crystal & space group & case & measured & functional & result \\
\hline
Rb4Ta3SbO12 & R3m & - & - & r²SCAN & cell volume per atom 13 Å³/atom \\
rock-salt lanthanum monoarsenide & - & - & volume 29.09 Å³/atom (diffraction) & PBEsol, at 300 K with vibrations & atomic volume at 300 K with phonon contributions (PBEsol) 28.78 Å³/atom \\
barium hexafluorohafnate (BaHfF$_{6}$) & P2$_{1}$2$_{1}$2 & - & - & r2SCAN+rVV10 & mass per unit volume 6.70 g/cm³; cohesive energy E$_{c}$ 5.84 eV per atom \\
BiSnSbTe$_{4}$ & R3m & nanosheet, 2-layer & - & DFT-LDA & energy of cleavage 0.3 J/m² \\
SnNa$_{2}$I$_{4}$ & P$\bar{1}$ & - & - & r²SCAN & cell volume per atom 39 Å³/atom \\
FeCo$_{2}$NiSe$_{4}$ & I$\bar{4}$2m & - & - & r²SCAN & cell volume per atom 21 Å³/atom \\
defect chalcopyrite zinc indium selenide & - & - & a = 5.711, c = 11.42 Å (defect chalcopyrite, 298 K), density 5.44 g/cm³ (defect chalcopyrite) & GGA-PBEsol & a-axis length 5.678 Å; lattice parameter c 11.51 Å; mass per unit volume 5.469 g/cm³; mean nearest-neighbour distance 2.503 Å; average bond length from In to its 4 closest atoms 2.605 Å \\
BaZrSe3 & Pnma & temperature: 300 & - & Boltzmann equation in PET-MAD, on a structure that the potential relaxed and DFT didn't & relative coherence contribution to the lattice thermal conductivity at 300 K (BTE, machine-learned potential) 26 %; four-phonon scattering rate normalized to the total rate for heat-carrying phonons at 300 K (BTE with MLP force constants) 9 %; mean free path above which phonons carry half of the heat at 300 K (Boltzmann transport, machine-learned potential) 3.4 nm \\